Calculated properties

orthorhombic CoHfSi (Pnma, #62), -1.2% (001) biaxial strain; MS-B86bl; N(E) within ~0.4 eV of EF: 0.649 states/eV per atom
rhombohedral Al4CdAs4Se (R3m, #160), (01-120) facet, Se-terminated, with CdAl4As4 beneath, from the bulk band edges; HSE06; surface ionization energy: 5.92 eV
tetragonal Ru4YB4 (I41/acd, #142); PBEsol; ωp (E ∥ a): 2.4 eV; c-axis plasma frequency: 2.0 eV
trigonal CoZnMgF6 (P-31c, #163), absolute temperature 300 K; r2SCAN+U; phonon frequency at 50% of cumulative κ_lat (grain size 100 nm): 91 cm^-1; phonon frequency at 90% of cumulative κ_lat (grain size 100 nm): 258 cm^-1
ScAu5 (P4/mmm); r2SCAN; bulk resistivity at room temperature: 15.4 μΩ cm
tetragonal ZnAl (I41/amd, #141); SG4; formation energy per atom: 0.03 eV/atom
tetragonal ordered Cd0.5Zn0.5S (P-4m2, #115); r2SCAN; F_vib(50 K): 35 meV per atom; F_vib(100 K): 31 meV per atom; F_vib(200 K): 12 meV per atom; F_vib(298 K): -18 meV per atom; F_vib(600 K): -149 meV per atom; F_vib(1000 K): -382 meV per atom
monoclinic lanthanum tantalate (P21/c, #14); r2SCAN shifted to the HSE06 gap; n∞: 2.09; high-frequency dielectric constant: 4.38; 589 nm refractive index: 2.14; zero-frequency electronic birefringence Δn(0): 0.120; Δn(589 nm): 0.124; νd: 31 [measured: LaTaO4 (monoclinic P21/c): electronic permittivity 4.63 (ceramic, 300 K, infrared reflectivity fit)]
MgNiSn (P4/nmm); r2SCAN; CIELAB lightness L*: 66; colour parameter a*: 15; colour coordinate b*: -4; CIELAB chroma: 16
orthorhombic Cu3GeF8 (C222, #21); r2SCAN+U; ωp: 0.68 eV; √⟨v_F²⟩: 0.73 ×10⁵ m/s; electrical resistivity times electron MFP: 96.4 ×10⁻¹⁶ Ω m²; plasma frequency along the direction where it is lowest: 0.19 eV; maximum plasma frequency: 0.95 eV; ρ0λ along the best axis: 52.2 ×10⁻¹⁶ Ω m²
CH3NdO7S (P43); r2SCAN+rVV10; elastic constant C11: 95.6 GPa; elastic constant C12: 5.6 GPa; elastic constant C13: 28.4 GPa; elastic constant C33: 103 GPa; elastic constant C44: 29.5 GPa; elastic constant C66: 12.1 GPa
tetragonal HgCu2SiS4 (I-42m, #121); r2SCAN; formation energy per atom: -0.49 eV/atom